Laboratory data

ThRh3 (Pm-3m, 4 atoms per cell, diffraction) was studied experimentally, and its conventional cell volume equals 72.67 Å³.